formula & space group & case & functional & remark & result & observed \\
\hline
orthorhombic Ca2MoO4 & Pbca & (100) facet, O termination above O and Ca2Mo, from the bulk band edges & r2SCAN+U & - & surface IP 4.13 eV & - \\
rhombohedral Hf4PdC3 & R-3m & - & r2SCAN & - & electric field gradient Vzz at Pd 1.80 ×10²¹ V/m²; electric field gradient asymmetry η at the palladium nucleus 0.00; Pd NQCC (absolute value) 28.7 MHz; highest Pd NQR frequency 8.60 MHz & - \\
trigonal ScIn2N3 & P3m1 & - & PBEsol & - & effective mass of electrons 0.13 m₀ & - \\
L12 YPd3 & Pm-3m & - & r2SCAN & - & atomic volume 17.2 Å^3/atom & volume 16.74 Å³/atom (diffraction) \\
tetragonal Pt5SiSb & P4/mmm & - & r2SCAN & metallic, and in good metals electrons carry most of the heat & bulk/shear modulus ratio 8.26; longitudinal speed of sound 3.84 km s⁻¹; transverse acoustic velocity 1.24 km s⁻¹; average elastic wave velocity vm 1.41 km s⁻¹; TD 166 K; minimum phonon thermal conductivity 0.55 W/mK & - \\
In7GeIrO8 & F-43m & (110) surface & r2SCAN+rVV10 & - & γ_surf 0.97 J/m² & - \\
K2CuCrS4 & Fddd & - & HSE06 & - & computed min. direct gap 1.51 eV & - \\
cubic U4Co7B6 & Im-3m & - & r2SCAN & - & maximum on-site magnetic moment 1.84 μ_B; magnetic polarization J 0.39 T; absolute DOS spin polarization at EF 65 %; energy of the lowest non-ferromagnetic order relative to the ferromagnetic state 19.7 meV per magnetic atom & - \\
monoclinic SrLaAgS3 & P2_1/m & 300 K & r2SCAN+rVV10 & - & phonon frequency at which cumulative κ_lat reaches 50% of the total 38 cm⁻¹; phonon frequency at which cumulative κ_lat reaches 90% of the total 122 cm⁻¹ & - \\
monoclinic BaSc2Ge3O10 & P2_1/m & - & r2SCAN & - & hole eff. mass (3° from a) 5.2 m₀; hole effective mass along b 7.2 m₀; hole effective mass at 3° from the c* axis 14 m₀ & - \\
orthorhombic FeCoRhIr & Pmmm & - & r2SCAN & - & average partial charge on iron by Bader partitioning 0.77 e; average partial charge on cobalt by Bader partitioning 0.44 e; average partial charge on rhodium by Bader partitioning -0.43 e; average partial charge on iridium by Bader partitioning -0.78 e & - \\
rhombohedral Fe2Co5 & R-3m & - & r2SCAN & - & normalized volume derivative of the magnetic moment, (V/M)(dM/dV) 0.51; modulus of hydrostatic compression 194 GPa & - \\
monoclinic H2TeNF5 & P2_1 & - & r2SCAN+D3(BJ) & - & computed E_gap 3.38 eV & - \\
rhombohedral Sc3CrO6 & R-3 & - & r2SCANh & the magnetic order is undecided & maximum on-site magnetic moment 2.46 μ_B; magnetic polarization J 0.00 T; energy of the lowest non-ferromagnetic order relative to the ferromagnetic state 0.0 meV per magnetic atom & - \\
cubic V6NiPt & Pm-3 & - & r2SCAN & - & atomic volume 13.2 Å^3/atom & - \\
B2 YAu & - & - & PBE & - & ΔHf -0.88 eV per atom & - \\
monoclinic K2NaCeCl6 & P2_1/c & - & r2SCAN+U & - & m(Ce) 0.99 μ_B & - \\
trigonal CaIn2Ge2 & P-3m1 & - & r2SCAN & - & In NQCC (absolute value) 88.5 MHz; highest In NQR frequency 14.8 MHz; electric field gradient Vzz at Ge 0.57 ×10²¹ V/m²; electric field gradient asymmetry η at the germanium nucleus 0.00; Ge NQCC (absolute value) 2.72 MHz; highest Ge NQR frequency 0.454 MHz & - \\
trigonal TiOs3Be8 & P3m1 & - & r2SCAN & - & electric field gradient Vzz at Ti -1.73 ×10²¹ V/m²; electric field gradient asymmetry η at the titanium nucleus 0.00; Ti NQCC (absolute value) 10.4 MHz; highest Ti NQR frequency 2.22 MHz & - \\
rhombohedral Ba2MgAlBO6 & R3m & - & r2SCAN & doubtful: the cell and its end members may not have kept one structure & energy relative to the composition-weighted average of Ba2MgB2O6 and Ba2MgAl2O6 in their R-3m forms 16.04 meV per atom & - \\
monoclinic Hf2Ti4Sn3C3 & C2/c & - & r2SCAN & - & computed E_gap with SO coupling 0.00 eV & - \\
triclinic CdHgC4N4Se3S & P1 & - & r2SCAN & doubtful: two programs disagree under PBEsol & lattice parameter a 4.545 Å & - \\
cubic Ag3VTe4 & P-43m & - & r2SCAN+rVV10 & - & effective mass of electrons 3.80 m₀ & - \\
GaTiSbO6 & P42nm & - & r2SCAN & - & electron effective mass in the ab plane 1.9 m₀; electron m* (∥ c) 0.61 m₀ & - \\
monoclinic In2Ga2P2SbAs & P2 & - & HSE06 & - & computed E_gap 0.60 eV & - \\
orthorhombic Ba3MgGe2 & Ibam & - & r2SCAN + SOC & The undoped crystal's own electrons and holes change the coefficient by 10 μV/K or more up to 10¹⁹ per cm³ at 600 K and up to 10²⁰ at 900 K, and the second set's often at heavier doping and lower temperature too. Those values, of which some even have their sign reversed, hang on the gap, and on giving electrons and holes the same relaxation time. r2SCAN usually makes a gap too narrow. HSE06 gives these bands a gap of 0.46 eV & Seebeck coefficient at zero doping and 300 K with 1/τ(E) ∝ DOS(E) -396 μV/K; Seebeck coefficient at zero doping and 600 K with 1/τ(E) ∝ DOS(E) -246 μV/K; Seebeck coefficient at zero doping and 900 K with 1/τ(E) ∝ DOS(E) -171 μV/K & - \\
Zr2Ni3Sn2 & R3m & - & r2SCAN & - & Sn 5p orbital occupancy per atom 3.2; Sn 5p-band center vs. EF (occupied states) -3.46 eV & - \\
hexagonal V4AlC2S & P-6m2 & - & r2SCAN & - & position of the reflectivity dip 580 nm; reflectivity at the dip 47 % & - \\
monoclinic CeCuBr6 & C2/m & - & r2SCAN+rVV10 shifted to the HSE06 gap & - & static refractive index n(0) 2.16; clamped-ion dielectric permittivity ε(∞) 4.67; n(589 nm) 2.74; Δn(λ → ∞) 0.271; optical birefringence at 589 nm 0.798; lowest photon energy with direct absorption coefficient α_dir ≥ 1 μm⁻¹ 2.04 eV & - \\
tetragonal Cu2Au6Al & P4_2/mnm & - & r2SCAN & - & reflectance at 450 nm 51 %; reflectance at 550 nm 63 %; reflectance at 633 nm 81 %; reflectance at 650 nm 83 % & - \\
In4GaP4Sb & Imm2 & at 4.5 GPa & HSE06 & - & lattice parameter a 4.109 Å; lattice parameter b 4.111 Å; length of lattice vector c 29.23 Å; density 5.209 g/cm^3; average nearest-neighbor distance ⟨dNN⟩ 2.494 Å; shortest center-to-vertex distance in the Sb coordination polyhedron 2.703 Å & - \\
ScPo & P63/mmc & - & r2SCAN & - & ΔHf -0.97 eV per atom & - \\